## VAgP2Se6 (P1, No. 1)
r²SCAN+U+rVV10 results
largest local moment: 1.91 μB
μ0M: 0.10 T
energy of the lowest non-ferromagnetic order relative to the ferromagnetic state: 1 meV per magnetic atom
measured: VAgP2Se6 (C2): saturation moment per atom 0.15 μB (isothermal magnetization)

## nickel oxide Ni13O20 (P-1, No. 2)
r²SCAN+U results
largest local moment: 1.55 μB
μ0M: 0.46 T
energy of the lowest non-ferromagnetic order relative to the ferromagnetic state: 4 meV per magnetic atom

## intermetallic MgFeIr (P4mm, No. 99)
DFT (r2SCAN) results
largest local moment: 3.16 μB
μ0M: 0.00 T
spin polarization ratio at the Fermi energy (absolute value): 0.00 %
energy of the lowest non-ferromagnetic order relative to the ferromagnetic state: -14 meV per magnetic atom

## intermetallic Mg4Ni3Pt9 (Pm-3m, No. 221)
DFT (r2SCAN) results
remark: the magnetic order is undecided
largest local moment: 0.84 μB
μ0M: 0.17 T
spin polarization ratio at the Fermi energy (absolute value): 32 %
energy of the lowest non-ferromagnetic order relative to the ferromagnetic state: 1 meV per magnetic atom

## vanadium molybdenum sulfide V2MoS6 (P63/mmc, No. 194)
r²SCAN+rVV10 results
remark: the magnetic order is undecided
largest local moment: 0.91 μB
μ0M: 0.00 T
spin polarization ratio at the Fermi energy (absolute value): 0.00 %
energy of the lowest non-ferromagnetic order relative to the ferromagnetic state: 0.0 meV per magnetic atom

## MnGeBO5 (P21/m)
r²SCAN+U results
largest local moment: 3.29 μB
μ0M: 0.00 T
energy of the lowest non-ferromagnetic order relative to the ferromagnetic state: -58 meV per magnetic atom

## iron molybdenum oxide FeMoO4 (P-1, No. 2)
DFT (r2SCAN) results
largest local moment: 3.45 μB
μ0M: 0.58 T
energy of the lowest non-ferromagnetic order relative to the ferromagnetic state: 5 meV per magnetic atom

## intermetallic CaLa12Ni6 (Im-3, No. 204)
DFT (r2SCAN) results
remark: the magnetic order is undecided
largest local moment: 0.18 μB
μ0M: 0.03 T
spin polarization ratio at the Fermi energy (absolute value): 4 %